crystal & space group & system & method & remark & computed band gap [eV] & measured \\
\hline
α-TeO2 & P41212 & - & HSE06 & - & 4.15 & optical gap 3.75 eV (α) \\
In$_{5}$PBi$_{2}$Sb$_{2}$ & C2/m, No. 12 & - & r2SCAN & - & 0.00 & - \\
Sr$_{3}$Ta$_{2}$O$_{8}$ & R$\bar{3}$m, No. 166 & - & HSE06 & - & 5.74 & - \\
Li$_{2}$AuAs & P6$_{3}$/mmc, No. 194 & - & HSEsol & - & 0.00 & - \\
SbSiTe₃ & R3̄ & - & HSE06+D3 & - & 0.71 & band gap 0.6 eV (powder, optical absorption edge) \\
Mg3Zr2Bi3 & P63/mcm & - & HSE06 & - & 0.00 & - \\
Fe$_{3}$Ir$_{4}$Cu & P4/mmm, No. 123 & - & WC & not the ground state & 0.00 & - \\
spinel zinc gallate & Fd$\bar{3}$m, No. 227 & - & HSE06 & - & 4.34 & - \\
EuAg4Sb2 & R-3m & - & HSE06 & - & 0.00 & - \\
Ti2W & I4/mmm & +3% biaxial strain in the (001) plane, other dimensions held & HSE06 & - & 0.00 & - \\
Ti4CuSi4 & C2/m & - & r2SCAN & - & 0.00 & - \\
CaAs2 & P21/m & - & HSE06 & - & 0.00 & - \\
Zr$_{3}$TiSn$_{4}$O$_{12}$ & R3m, No. 160 & - & HSE06 & - & 3.50 & - \\
lead metastannate & P4/mbm, No. 127 & - & HSE06 & - & 2.96 & PbSnO3 (Fd-3m): band gap 2.8 eV (powder, UV-vis diffuse reflectance) \\
Tl4Sb2O5 & Cm & - & HSE06 & - & 2.44 & - \\
SmIr2Si2 & I4/mmm & - & r2SCAN & 4f levels left out & 0.00 & - \\